[HSE] LaBiV2O8 (I-4m2): mean atomic volume = 14.7 Å³ per atom
[r²SCAN] Sc6WO12 (R-3, No. 148), +1.2% biaxial strain in the (0001) plane: mean atomic volume = 11.6 Å³ per atom [lab value: unstrained Sc6WO12 (R-3): volume = 11.66 Å³/atom (diffraction)]
[PET-OMat-S (machine-learned potential)] Ga3NAs2 (I-4m2), +1% biaxial strain in the (001) plane: mean atomic volume = 19.4 Å³ per atom
[HSE] Ca4Ag3AuP4 (Imm2, No. 44): mean atomic volume = 21.0 Å³ per atom
[r²SCAN] Sr12RhPd6 (R-3, No. 148): mean atomic volume = 35.3 Å³ per atom
[MS2] Tl2CeP2S7 (P21/c): mean atomic volume = 26.2 Å³ per atom [lab value: volume = 25.06 Å³/atom (175 K, diffraction)]
[r2SCAN+rVV10] MgCd4Se5 (I-4, No. 82): mean atomic volume = 27.9 Å³ per atom
[HSE06+D3] KCdGaSb2 (Pnma): mean atomic volume = 29.3 Å³ per atom
[r2SCAN+D4] LiPt4Te4 (P-3m1, No. 164): mean atomic volume = 22.1 Å³ per atom
[r2SCAN+rVV10] PtTe2I (C2/m, No. 12): mean atomic volume = 27.8 Å³ per atom
[r2SCAN+rVV10] ScSb3Te6 (R-3m, No. 166): mean atomic volume = 32.4 Å³ per atom
[r²SCAN] Zn2Ge2Sb3P (C2): mean atomic volume = 26.1 Å³ per atom
[r2SCAN+rVV10] Cs2AsBr5 (I4mm, No. 107): mean atomic volume = 38.1 Å³ per atom
[r²SCAN] (LaxDy1−x)2O3 (x = 0.75) (Ia-3, No. 206), random alloy: mean atomic volume = 17.5 Å³ per atom
[HSE] B4NP2As (R3m): mean atomic volume = 10.7 Å³ per atom
[HSE06+D3] Hg2GeSe4 (I-4, No. 82): mean atomic volume = 25.4 Å³ per atom [lab value: volume = 25.87 Å³/atom (150 K, diffraction)]
[r²SCAN] K2SnGeBr6 (R3, No. 146) (remark: doubtful: this method may have relaxed the cell to another structure than the given one): mean atomic volume = 38.0 Å³ per atom
[HSE] LiRh2Ge (Immm, No. 71): mean atomic volume = 12.4 Å³ per atom
[r²SCAN] Pd8SnP2 (C2/m, No. 12): mean atomic volume = 15.3 Å³ per atom
[r²SCAN] Mg2NiGe2 (C2/m, No. 12): mean atomic volume = 16.8 Å³ per atom
[r²SCAN] ZrFeAl4 (Cmcm): mean atomic volume = 16.2 Å³ per atom
[r²SCAN] MgNiRuSn (F-43m, No. 216): mean atomic volume = 14.9 Å³ per atom
[r²SCAN] Hf3Co2Cu (Cmmm, No. 65): mean atomic volume = 16.2 Å³ per atom
[r²SCAN] AgInS2 (AIS) (P2_1/m, No. 11): mean atomic volume = 22.7 Å³ per atom [lab value: AgInS2 (R-3m): volume = 19.76 Å³/atom (diffraction)]